Computed values

Q: What does r2SCAN meta-GGA give for AuIn2 (Fm-3m) (+3% biaxial strain in the (111) plane, other dimensions held) (remark: without LO-TO splitting)?
A: The top optical phonon is 108 cm⁻¹.

Q: What does r2SCAN meta-GGA give for MgCdZnP2 (P3m1) (remark: without LO-TO splitting)?
A: The top optical phonon is 309 cm⁻¹.

Q: What does r2SCAN+rVV10 give for NaInI4 (Pmn21) (remark: without LO-TO splitting)?
A: The top optical phonon is 196 cm⁻¹.

Task: estimate the r2SCAN meta-GGA result for Co2P (Fm-3m) (remark: without LO-TO splitting).
Answer: top optical phonon 415 cm⁻¹

Task: estimate the PET-OMAD-S (machine-learned potential) result for C54 TiSi2 (Fddd) (remark: without LO-TO splitting).
Answer: top optical phonon 426 cm⁻¹

Task: estimate the r2SCAN meta-GGA result for HfNiSn half-Heusler (remark: without LO-TO splitting).
Answer: top optical phonon 228 cm⁻¹

Task: estimate the DFT (PBEsol) result for LiNi2Si (Fm-3m) (remark: without LO-TO splitting).
Answer: top optical phonon 519 cm⁻¹

Task: estimate the r2SCAN+rVV10 result for NbOF3 (Cm) (remark: without LO-TO splitting).
Answer: top optical phonon 776 cm⁻¹

Task: estimate the r2SCAN+rVV10 result for BiInTe3 (R3m) (remark: without LO-TO splitting).
Answer: top optical phonon 153 cm⁻¹

Task: estimate the SevenNet-0 (machine-learned potential) result for HfZr3N4 (P4/mmm) (remark: without LO-TO splitting).
Answer: top optical phonon 447 cm⁻¹

Task: estimate the DFT (PBEsol) result for MgGeN2 (P3m1) (remark: without LO-TO splitting).
Answer: top optical phonon 817 cm⁻¹

Task: estimate the DFT (PBEsol) result for Ir3Pt (P-6m2) (remark: without LO-TO splitting).
Answer: top optical phonon 203 cm⁻¹

Task: estimate the SevenNet-0 (machine-learned potential) result for Ta2NbCN2 (P3m1) (remark: without LO-TO splitting).
Answer: top optical phonon 664 cm⁻¹

Task: estimate the PET-OMat-S+D3(BJ) (machine-learned potential) result for cubic InP (F-43m) (-1% uniaxial strain along [111]) (remark: without LO-TO splitting).
Answer: top optical phonon 299 cm⁻¹
As measured, unstrained InP (zincblende, F-43m) has a highest zone-centre phonon of 308.2 cm⁻¹ (4.2 K, quoted from earlier work).

Task: estimate the DFT (PBEsol) result for NaNbO2 (P63/mmc) (remark: without LO-TO splitting).
Answer: top optical phonon 686 cm⁻¹

Q: What does DFT (PBEsol) give for PbFCl-type LaSF (-1.5% biaxial strain in the (001) plane) (remark: without LO-TO splitting)?
A: The top optical phonon is 336 cm⁻¹.